Calculations on La2Y3Ni10Rh2 (Imm2) with DFT-PBEsol yield a V/N of 15.9 Å³ per atom.
Calculations on triclinic Pd2S2SeTe (P1) (P1 order with 67% unlike pairs) with DFT-PBEsol yield a V/N of 20.8 Å³ per atom.
Calculations on LaY2Rh9 (R-3m) with DFT-r2SCAN yield a V/N of 17.4 Å³ per atom.
With r2SCAN+U, we obtain for triclinic Cu4O4PbSr (P-1) a V/N of 15.1 Å³ per atom.
With r2SCAN+U, we obtain for orthorhombic O5Sr3V (Pnma) a V/N of 15.1 Å³ per atom.
With PET-OMat-S (machine-learned potential), we obtain for TaRuIrCu (Pmmm) a V/N of 14.5 Å³ per atom.
Calculations on Pd7SnAs2Te2 (I4/mmm) with DFT-r2SCAN yield a V/N of 19.3 Å³ per atom.
Calculations on rhombohedral CdPb4S3Se2 (R3m) with MS-B86bl yield a V/N of 26.6 Å³ per atom.
Calculations on orthorhombic RhTa5 (Cmmm) (+2% uniaxial strain along [100]) with r2SCAN+D3(BJ)-ATM yield a V/N of 17.1 Å³ per atom.
Calculations on tetragonal YCrO4 (yttrium chromate(V)) (I41/a) with r2SCAN+U yield a V/N of 11.7 Å³ per atom. As measured, YCrO4 (I41/amd) has a volume of 13.17 Å³/atom (diffraction).
With DFT-r2SCAN, we obtain for rhombohedral NaOCN (sodium cyanate) (R3m) a V/N of 13.9 Å³ per atom. Measurements on it find a volume of 13.93 Å³/atom (diffraction).
With r2SCAN+rVV10, we obtain for trigonal H2Ra2S (P-3m1) a V/N of 28.1 Å³ per atom.